Crystal	Symmetry	Case	Method	Result	expt.
MnCu2SiSe4	I-42m, #121	using the Cu2CdSiSe4 cell parameters	PBEsol+U+SOC	net moment 0.62 μB per atom	-
Sn6Ru4Ca	I-42m, #121	-	r2SCAN	resistivity times mean free path along worst axis 88.6 ×10⁻¹⁶ Ω m²	-
Ru4As6BiP	Cm, #8	-	PET-OMAD-S (machine-learned potential)	bulk modulus 145 GPa	-
Li3SbO3	I-43m, #217	-	r2SCAN	distance to the next valence band 0.00 eV	-
InZnAg2Mg	P3m1, #156	-	r2SCAN	mean Bader basin volume (Mg) 6.9 Å³; mean Bader basin volume (Ag) 24.3 Å³; mean Bader basin volume (Zn) 18.9 Å³; mean Bader basin volume (In) 23.8 Å³	-
Ag4La3Si4	Immm, #71	-	r2SCAN	resistivity times mean free path along worst axis 41.5 ×10⁻¹⁶ Ω m²	-
ScYO2Se	P21/m, #11	v_Y defect	DD-RSH-CAM	transition level above valence band (-1/-3) 1.25 eV; transition level below conduction band (-1/-3) 2.58 eV	-
Sr2CmOsO6	P21/c, #14	-	r2SCAN	electrons per atom (filled shells, Cm 6d) 1.3; band centre from the valence band top (filled shells, Cm 6d) -4.02 eV; electrons per atom (filled shells, Cm 5f) 7.1; band centre from the valence band top (filled shells, Cm 5f) -1.45 eV; electrons per atom (filled shells, Os 5d) 5.3; band centre from the valence band top (filled shells, Os 5d) -4.34 eV	-
BiZr2Sc	Cmcm, #63	-	r2SCAN	electrons per atom (filled shells, Sc 3d) 1.8; band centre from the Fermi level (filled shells, Sc 3d) -1.68 eV; electrons per atom (filled shells, Zr 4d) 3.1; band centre from the Fermi level (filled shells, Zr 4d) -1.47 eV; electrons per atom (filled shells, Bi 6s) 1.6; band centre from the Fermi level (filled shells, Bi 6s) -11.64 eV	-
SnO	Pmn21	-	r2SCAN+rVV10	layer electron affinity 2.80 eV; layer thickness between outermost nuclei 2.64 Å; layer spacing in the crystal 5.76 Å; shortest contact between layers 3.92 Å	-
InAu2Ba	P63/mmc, #194	-	r2SCAN	volume 27.8 Å³ per atom	-
Zn3Ni4Fe	P4/mmm, #123	-	PBEsol	lattice constant a 2.601 Å; lattice constant c 13.38 Å; density 8.927 g/cm³; mean distance to the nearest neighbour 2.477 Å; shortest distance from Ni to its first shell of neighbours 2.453 Å; longest distance from Ni to its first shell of neighbours 2.601 Å	-
Ru6NbZr5	Immm, #71	-	r2SCAN	mean Bader charge (Zr) 1.55 e; mean Bader charge (Nb) 1.11 e; mean Bader charge (Ru) -1.48 e	-
KAgS2O8	P-1, #2	-	r2SCAN shifted to the HSE06 gap	calculated onset above band gap 0.10 eV; onset of direct absorption at 10 per μm 2.28 eV; direct absorption at 589 nm 0.00 per μm; efficiency of an ideal solar cell 0.5 μm thick by direct absorption 17.3 %	-
hexagonal antiperovskite Ba3SbN	P63/mmc	-	HSE06	calculated least direct gap 1.42 eV	-
La2ZnCoO6	R-3	-	r2SCAN+U	energy above hull 0.0 meV/atom; density 7.13 g/cm³	-
Rh3Fe4CoZn4O16	C2/m, #12	-	HSE06	density 6.20 g/cm³; energy above competing phases 7 meV/atom	-
enargite-type copper thiophosphate	-	-	vdW-DF2	volume 19.4 Å³ per atom	volume 17.52 Å³/atom (diffraction)
RhMg4Ca	Pmma, #51	-	r2SCAN	energy of formation -0.27 eV per atom	-
MoY3O6	R-3, #148	temperature: 300 K	r2SCAN+U	lattice thermal conductivity within one 100 nm grain (a) 8.1 W/(m K); lattice thermal conductivity within one 100 nm grain (b) 8.1 W/(m K); lattice thermal conductivity within one 100 nm grain (c) 6.6 W/(m K)	-
A15 vanadium-gallium	Pm-3n, #223	-	r2SCAN	highest phonon frequency 283 cm-1; mean phonon frequency 199 cm-1; Debye temperature of the mean phonon frequency 382 K; widest phonon gap 0 cm-1; zero point energy 37.1 meV/atom; isochoric specific heat at 298 K 0.414 J/(g K)	Debye temperature 310 K (0 K, calorimetric, argon-quenched from 1250 °C)
Fe4LaSi	Cmmm, #65	-	r2SCAN	bulk modulus 111 GPa	-
Sr2Pd2Ag	Immm	-	HSE06	lowest optical phonon at the zone centre (negative if imaginary) 69.54 cm⁻¹	-
Ag3SeO4F	P-43m, #215	-	r2SCAN	largest shear thickness coupling k2 40.3 %; largest clamped film e31f 0.99 C/m²; largest harvesting figure 11.1 GPa	-